AlB2-type zirconium diboride in #191 by r²SCAN → E_f -1.1 eV/atom [experimental value: formation enthalpy -292.9 kJ/mol (298 K, vapour pressure)]
Mn2CoIr in #119 by r²SCAN → density of states at the Fermi energy including spin-orbit interaction 0.65 per eV per atom, cohesive energy with SOC 4.62 eV/atom